DFT results

At the vdW-DF-cx level, Rh4CuZnGa2 (I4mm, no. 107) shows a calculated band-gap energy of 0.00 eV.

At the r2SCAN level, Ca2Pd3PtAs4 (P-4m2) shows a CIELAB lightness L* of 78, an a* of 3, a b* coordinate in CIELAB colour space of 24 and a C* value in CIELAB color space of 24.

According to HSE06, a Ni atom occupying an Al site in a-Al42.86O42.86N14.29 (averaged over sites) (remark: this method missed its lab check in oxides; a learned potential made the glass; only 2 of 6 sites gave a value) has a vertical transition level (+1 → 0) relative to the valence band maximum of 1.49 eV, a vertical (Franck–Condon) +1 → 0 transition level below the CBM of 3.08 eV, a vertical transition level (-1 → -2) relative to the valence band maximum of 5.02 eV and a vertical (Franck–Condon) -1 → -2 transition level below the CBM of -0.59 eV.

According to vdW-DF-cx, SrRhGe3 (I4mm, no. 107) (at p = 5 GPa) has a density of states within about 0.2 eV of the Fermi energy of 0.338 states/eV per atom.

According to HSE06, AuOF (R-3, no. 148) has a high-frequency relative permittivity of 3.58, a refractive index of 1.89, a birefringence δ of 0.013, a reflectance in the transparent region below the gap of 0.095 and an electronic part of the polarisability (α_el) of 5.91 Å³ per formula unit.

At the r2SCAN level, WRu2Ir (Cmcm, no. 63) shows an occupation n_5d per W atom of 4.8, an E_F-referenced center of mass of the occupied W 5d partial DOS of -3.14 eV, an occupation n_4d per Ru atom of 7.2, an E_F-referenced center of mass of the occupied Ru 4d partial DOS of -2.98 eV, an occupation n_5d per Ir atom of 7.8 and an E_F-referenced center of mass of the occupied Ir 5d partial DOS of -3.60 eV.

At the r2SCAN level, CuCrS2 (P3m1) shows a Néel point of 144 K, a mean-field ordering temperature of 224 K, a Curie–Weiss θ of 175 K, an energy span of the magnon dispersion of 56 meV and a highest magnon speed of 3.8 km/s. Measurements on CuCrS2 (R3m) find a Curie-Weiss temperature of -118.5 K (for Cr, from the magnetic susceptibility, on a powder). Measurements on CuCrS2 (R3m) find a Néel temperature of 39 K.

According to r2SCAN+rVV10 with HSE06 band edges, rhombohedral Ga2O3(0001)/InP(111)B has a valence band offset (Ga2O3 relative to InP) of -1.60 eV and a conduction band offset (Ga2O3 relative to InP) of 1.65 eV.